{"formula": "monoclinic KNaNi2O4", "sg": "C2/m", "xc": "r²SCAN+U", "formation energy [eV atom⁻¹]": -1.28}
{"formula": "monoclinic Sr2FeMoO6", "sg": "P2_1/c", "xc": "r²SCAN+U", "average volume per atom [Å³/atom]": 12.3, "observed": "Sr2FeMoO6 (I4/mmm): volume = 12.28 Å³/atom (diffraction)"}